formula; space group; method; cell volume per atom [Å3/atom]; measured
manganese metasilicate clinopyroxene; -; PBE+U; 12; volume = 11.39 Å³/atom (diffraction)
ScPdCuSn; F-43m; PET-MAD-S 1.6 (machine-learned potential); 17; -